- Al7Ni3Pt2Co2 (space group No. 123), +2% equibiaxial strain in (001): r²SCAN (remark: doubtful: the cells may be in different spin or electronic states, so their differences needn't come from the stated change) density of states N(E) averaged over approximately EF ± 0.4 eV 0.390 states/eV per atom
- CoNi3Si4 (space group P21/m), (001) surface, ending in Si over Ni, Ni, Si, Si and Co: r²SCAN workfunction 4.6 eV
- W0.048Zr0.952S2 (space group No. 164), disordered solid solution: HSE theoretical VBM–CBM gap 0.9 eV
- FrBi(SO4)2 (space group R-3): r²SCAN number of electrons in occupied 2p states per O atom 4.9, DOS-weighted average of E − E_VBM over occupied O 2p states -2.90 eV
- CoLuO2 (space group No. 166): r2SCAN+U closest Co–O contact distance 1.85 angstrom, closest Lu–O contact distance 2.23 angstrom
- N2O(101) surface (space group No. 62): r2SCAN+rVV10 valence band maximum below the vacuum level 8.8 eV
- ThCr2Si2-type Co2BaAs2: r²SCAN (remark: metallic, and in good metals electrons carry most of the heat) Pugh's ductility index (B/G) 1.66, compressional wave velocity 4.33 km/s, speed of sound (transverse waves) 2.50 km/s, mean acoustic wave velocity 2.78 km/s, Debye temperature 306 K, minimum phonon thermal conductivity 0.71 W/m-K [experimental value: Debye temperature = 302 K (calorimetric, T^3 term of low-temperature heat capacity)]
- Au5Cs7O2 (space group No. 71): HSE06+SOC intrinsic charge-carrier density (ni, 900 K) 4.3e+15 cm^-3
- ZnSe (space group No. 160): r²SCAN (remark: signs depend on the cell's orientation) e15 coefficient -0.02 C/m2, e22 coefficient 0.00 C/m2, e31 coefficient -0.02 C/m2, e33 coefficient 0.01 C/m2
- CH on HfS2: HSE06 with r2SCAN's spin-orbit shift (remark: unreliable, as it has next to no gap) theoretical energy gap of HfS2 2.01 eV, theoretical energy gap of CH 4.32 eV
- chalcopyrite MgSiAs2 (space group No. 122): derived from AMSET without the carriers' screening of phonons (r2SCAN's bands fitted to HSE06's, with spin-orbit coupling), and from the phonons' Boltzmann equation (r2SCAN) peak p-type ZT at 600 K with the lattice thermal conductivity scaled from 300 K 0.102
- BeSO4 (space group I-4), at 600 K: r²SCAN grain-interior phonon thermal conductivity parallel to a at 100 nm grain size 5.9 W/m-K, lattice thermal conductivity along the b axis within a single 100 nm grain 5.9 W/m-K, phonon thermal conductivity in the c direction inside one 100 nm grain 4.8 W/m-K
- AlCdSiN3 (space group No. 4), -1.5% equibiaxial strain in (100): HSE maximum distance from Al to its first-shell neighbors 1.896 angstrom, lattice strain Δd/d0 of the (100) planes 1.133 %
- PuCrTlO6 (space group No. 163): r²SCAN conduction-band density-of-states effective mass 9.8 m_e, CB effective density of states at room temperature 7.7e+20 cm^-3, energy separation to the next conduction band of the same spin 0.00 eV, spin splitting between the conduction band edges 0.62 eV, effective mass of holes 2.2 m_e, mdh* 3.9 m_e
- TaYO4(100) surface (space group No. 31), film thickness 10.6 Å: HSE (remark: doubtful: the cells may differ in a second way, such as a distortion that only some of them made, so their differences needn't come from the stated change) mean nearest-neighbor separation 1.945 angstrom, shortest nearest-neighbor distance 1.742 angstrom
- PtPd2Fe (space group No. 123): r²SCAN real permittivity ε′ at 633 nm -11, imaginary part of the dielectric constant at a wavelength of 633 nm 34
- AlLiSe2 (space group No. 33): r²SCAN maximum longitudinal piezoelectric stress coefficient 0.23 C/m2, maximum d33 over all directions 4.5 pC/N, highest piezoelectric d constant for shear deformation 7.0 pC/N, absolute value of the hydrostatic piezoelectric modulus dh 0.4 pC/N, longitudinal g_max 68.9 mV m/N, largest squared thickness coupling factor 1.0 %
- SnGeSe2 (space group No. 31), at a temperature of 600 K: r2SCAN+rVV10 median free path of the heat carriers 6.7 nm, median vg (heat carriers) 1.5 km/s, median heat-carrier lifetime 4.2 ps
- SrSn2Te3 (space group C2/m), S substituting for Te (site 1 of 2), 1 in 15: optB88-vdW (remark: doubtful: the cells may differ in a second way, such as a distortion that only some of them made, so their differences needn't come from the stated change) ΔE_sub -0.7 eV
- ThSi2-type YSi2 (space group No. 141), +1.5% equibiaxial strain in (110): PET-OMat-S (machine-learned potential) (remark: without LO-TO splitting) highest optical phonon frequency at Γ 377 cm⁻¹
- amorphous SnO2, Ge on Sn's site, mean over sites: HSE (remark: this method failed its lab check; a learned potential made the glass; only 2 of 6 sites gave a value) (0/2−) CTL above the VBM 3.54 eV, (0/2−) CTL below the CBM -1.16 eV
- Zn11MgSr (space group No. 12): r²SCAN L* value 90, CIELAB a* 0.00, yellowness (b*) 0.00, chroma in the CIE L*a*b* colour space 0.00
- Mg4InSn5 (space group P4/mmm), (001) surface, ending in Sn over Mg, Sn, Mg, Sn, Mg, Sn and Mg: r²SCAN workfunction 4.5 eV
- ZnMgS2 (space group No. 26), negative charge carriers (e⁻): r2SCAN+SOC thermoelectric power at 900 K and a carrier density of 1e+18 cm⁻³ -460 uV/K, thermoelectric power at 900 K and a carrier density of 1e+19 cm⁻³ -266 uV/K, thermoelectric power at 900 K and a carrier density of 1e+20 cm⁻³ -105 uV/K
- Ga2Ca2Ba (space group No. 12): r²SCAN C44 27.8 GPa, C55 12.0 GPa, C66 10.9 GPa, C15 -0.9 GPa, C25 -0.2 GPa, C35 2.4 GPa
- FeSr2AsO6 (space group No. 225): HSE theoretical Eg (direct) 3.28 eV
- CaSnO3/PbHfO3 on NdScO3(001): a dielectric-dependent hybrid+SOC (remark: this method failed a lab check: barrier for electrons) Ec(PbHfO3) - Ec(CaSnO3) -0.123 eV
- Co7Nb2 (space group No. 69), at a temperature of 300 K: r²SCAN (remark: metallic, and in good metals electrons carry most of the heat; the lattice part leaves out scattering by electrons, so may be too high) phonon thermal conductivity along the a axis 12 W/m-K, b-axis lattice thermal conductivity 10 W/m-K, κ_lat (c axis) 9.4 W/m-K
- Zn2Si2SbAs3 (space group No. 5), negative charge carriers (e⁻): r2SCAN+SOC maximum power factor per unit relaxation time (PF/τ) at room temperature 14 ×10¹⁰ W/(m K² s), maximum power factor per unit relaxation time (PF/τ) at 600 K 52 ×10¹⁰ W/(m K² s), maximum power factor per unit relaxation time (PF/τ) at 900 K 95 ×10¹⁰ W/(m K² s)
- Cu2ZnSnSe4(100) (I-4)/BaSnO3(100) (Pm-3m): r2SCAN+rVV10 interface separation energy 0.492 J/m^2, minimum atom–atom distance between film and substrate 1.84 angstrom, interfacial dipole energy 0.710 eV
- SiOF2 (space group No. 4): r2SCAN+rVV10 number of electrons in occupied 3p states per Si atom 0.8, DOS-weighted average of E − E_VBM over occupied Si 3p states -3.85 eV, number of electrons in occupied 2p states per O atom 5.2, DOS-weighted average of E − E_VBM over occupied O 2p states -2.08 eV, number of electrons in occupied 2p states per F atom 5.6, DOS-weighted average of E − E_VBM over occupied F 2p states -2.64 eV
- SrYPdSe3 (space group Cmcm): r²SCAN unscreened Drude plasma energy 1.91 eV, lowest of the three principal unscreened plasma energies 1.25 eV, ħω of the lowest plasmon 1.32 eV, optical transparency window width ΔE above the plasmon 0.00 eV, solar absorptance at zero transmittance 73 %, light transmittance τv of a 10 nm layer 72 %